Calculated properties

| crystal | space group | case | functional | remark | result | lab value |
|---|---|---|---|---|---|---|
| orthorhombic Ta3Pb2FrO10 | Amm2 | - | r2SCAN | - | crystallographic density Dx 9.06 g/cc; formation energy with respect to competing phases 12 meV per atom | - |
| hexagonal Pb3Zr5Sb | P6_3/mcm | - | r2SCAN | - | E_form -0.50 eV/atom | - |
| orthorhombic CuYBaPo3 | Cmcm | - | r2SCAN+rVV10 | - | E_form -1.19 eV/atom | - |
| PdNi3 | Cmmm | +1% uniaxial strain along [001] | PW91 | - | density of electronic states g(E) within roughly 0.2 eV on either side of the Fermi level 1.655 states/eV per atom; spin polarization around the Fermi energy -79.79 %; largest atomic spin magnetic moment 0.769 Bohr magnetons | - |
| tetragonal CoErSi2 | I4_1/amd | - | r2SCAN+rVV10 | - | crystallographic density Dx 7.52 g/cc; formation energy with respect to competing phases 6 meV per atom; total density of states (TDOS) at EF 0.42 per eV per atom | - |
| stannite CdCu2SiTe4 | I-42m | - | HSE06 | - | calculated minimum vertical gap between the valence and conduction bands 1.32 eV | - |
| wolframite-type gallium niobate | - | - | GW (G0W0@r2SCAN) | - | calculated Eg 4.92 eV | - |
| tetragonal Ga3CsAs2S2 | I-4m2 | - | r2SCAN+rVV10 | - | magnetic moment 0.00 μB/atom | - |
| rhombohedral PdCa4O6 | R-3c | - | r2SCAN | - | calculated minimum vertical gap between the valence and conduction bands 2.25 eV | - |
| ZnAlPS | R3m | - | HSE06@PBE | - | calculated Eg 2.99 eV | - |
| tetragonal SnMg2S4 | I-4 | - | r2SCAN | - | ion-clamped dielectric constant (r²SCAN) 4.40 | - |
| zircon-type scandium phosphate | I4_1/amd | - | PBEsol, at 300 K with vibrations | - | V(300 K) from PBEsol including phonons 10.54 Å3/atom | volume = 10.50 Å³/atom (diffraction) |
| orthorhombic VMnF4 | Cmmm | - | PBE | - | crystallographic density Dx 3.84 g/cc; E_coh per atom 4.71 eV/atom | - |
| ZrSb | P213 | - | r2SCAN | - | E_form -0.81 eV/atom | - |
| orthorhombic CoFeNb2B2 | Pmc2_1 | no spin | r2SCAN | - | average volume per atom 10.9 Å3/atom | - |
| tetragonal AlB2N2P | I-4m2 | - | SevenNet-0 (machine-learned potential) | doubtful: it relaxed to a cell whose proportions differ from the given one's by over 8% | average volume per atom 9.1 Å3/atom | - |
| trigonal NbAlC2 | P3m1 | - | PET-OMat-S (machine-learned potential) | doubtful | elastic tensor component C44 105.0 GPa; Poisson's ratio νH in the Hill approximation 0.303; longitudinal acoustic velocity (polycrystalline average) 8.095 km/s; polycrystalline transverse sound velocity 4.301 km/s; θD from elastic constants 616.5 K | - |
| monoclinic V2RhScO8 | C2/m | - | HSE06 | - | calculated Eg 3.19 eV | - |
| rock salt strontium sulfide | - | -0.5% uniaxial strain along [001] | HSE06@PBE | - | calculated Eg (direct) 3.974 eV | unstrained SrS (NaCl type, Fm-3m): smallest direct gap = 4.83 eV (single crystal, 2 K, direct gap at X point) |
| γ-TiAl | P4/mmm | at 4 GPa | PET-OMat-S (machine-learned potential) | without LO-TO splitting | ω_max(Γ) 308 1/cm | - |
| orthorhombic MnNa4Cl5 | Cmcm | - | r2SCAN+U+rVV10 | - | magnetic moment 0.00 μB/atom | - |
| Cs2SnBi2 | Ibam | - | G0W0 with spin-orbit coupling | - | calculated Eg 0.83 eV | - |
| ordered InSe0.5S0.5 | - | 2D slab, +1.5% biaxial strain in its plane | HSE06@PBE | - | calculated Eg 2.00 eV | - |
| hexagonal SnCuBa | P6_3/mmc | - | PBE | - | crystallographic density Dx 5.77 g/cc; formation energy with respect to competing phases 95 meV per atom; E_coh per atom 3.24 eV/atom; total density of states (TDOS) at EF 0.88 per eV per atom | - |